DFT results

Crystal  Symmetry  Functional  Result  experimental value
MnTa₃S₆  P6₃22, No. 182  r²SCAN  site moments (Mn) 4.15 μB  -
Sr₂GaGeSe₅  Cmc2₁, No. 36  r2SCAN+rVV10  site moments (Ge) 0.04 μB  -
cubic Laves phase LuFe₂  -  r²SCAN  site moments (Lu) -0.47 μB; site moments (Fe) 2.51 μB  ordered moment = 1.69 μB (polycrystal, for Fe, 4.2 K, 57Fe spin-echo NMR)
MnNiCuGa  F-43m  r²SCAN  site moments (Mn) 3.72 μB; site moments (Ni) 0.33 μB; site moments (Cu) 0.06 μB; site moments (Ga) -0.05 μB  -
CaLaCo₄  R3m, No. 160  r²SCAN  site moments (Ca) -0.18 μB; site moments (La) -0.29 μB  -
Cs₂AgF₅  P4/mmm, No. 123  r²SCAN  site moments (Ag) 0.43 μB  -
Y₄CuAl  C2/c, No. 15  r²SCAN  site moments (Cu) 0.04 μB; site moments (Al) -0.04 μB  -
NbV₃W  C2/m, No. 12  r²SCAN  site moments (W) -0.08 μB  -
CoNi₁₂Ga₃  P4/mmm, No. 123  r²SCAN  site moments (Co) 2.10 μB  -
CePaSi₂O₈  I-4m2, No. 119  r²SCAN  site moments (Ce) 0.73 μB; site moments (Pa) 0.20 μB  -
Ba₂CoF₆  Cmce, No. 64  r2SCAN+U  site moments (Co) 2.64 μB  -
CaPuO2(SeO3)2  P-1  r2SCAN+U  site moments (Pu) 1.65 μB  -
Mn2Au6Ga  P42/mnm  r²SCAN  site moments (Mn) 4.24 μB  -
Ti₃TaSn₂  Cmmm, No. 65  r²SCAN  site moments (Ta) -0.05 μB  -
BaAgCuF6  P312  r²SCAN  site moments (Ag) 0.16 μB; site moments (Cu) 1.15 μB; site moments (F) 0.11 μB  -
Zr₂MnAu  P4/mmm, No. 123  r²SCAN  site moments (Zr) -0.55 μB; site moments (Mn) 3.65 μB  -
HfMn₂  R-3m, No. 166  r²SCAN  site moments (Hf) -0.43 μB  -
Zr4FeSi  P4/mcc  r²SCAN  site moments (Zr) -0.19 μB; site moments (Fe) 2.32 μB  -
C₂₀H₂₄CuN₁₈O₈  P-1, No. 2  r2SCAN+rVV10  site moments (Cu) 0.70 μB  -
K₂GdP₂S₇  C2, No. 5  r2SCAN+rVV10  site moments (Gd) 6.99 μB  -
TlWF6  P-1  r2SCAN+U  site moments (W) 0.44 μB  -
Ce₄NpO₁₀  I4/mmm, No. 139  r²SCAN  site moments (Np) 2.60 μB  -
InGaUCl₆  P-31c, No. 163  r2SCAN+U  site moments (U) 1.89 μB  -
Cs₃LiPu₂Br₉  P-3m1, No. 164  r2SCAN+rVV10  site moments (Pu) 5.14 μB  -
Ni₂Pt₆Ga  C2/m, No. 12  r²SCAN  site moments (Ni) 1.01 μB  -
Ca₂Cu₃O₄Br₂  I4/mmm, No. 139  r2SCAN+U  site moments (O) 0.08 μB  -
CoTi₂Te₄  C2/m, No. 12  r²SCAN  site moments (Co) 1.65 μB; site moments (Ti) 0.66 μB  -
Ba2YbIrO6  Fm-3m  r²SCAN  site moments (Yb) 0.84 μB; site moments (Ir) 0.88 μB; site moments (O) 0.14 μB  -
BaLa₂VN₄  Cmcm, No. 63  r²SCAN  site moments (V) 0.24 μB  -
Rb2Y2PaTe6  C2/m  r2SCAN+rVV10  site moments (Pa) 1.05 μB  -
CeIr₅  P6/mmm, No. 191  r²SCAN  site moments (Ce) 0.24 μB  -
Zr₁₀CoSb₅  I422, No. 97  r²SCAN  site moments (Co) 1.73 μB  -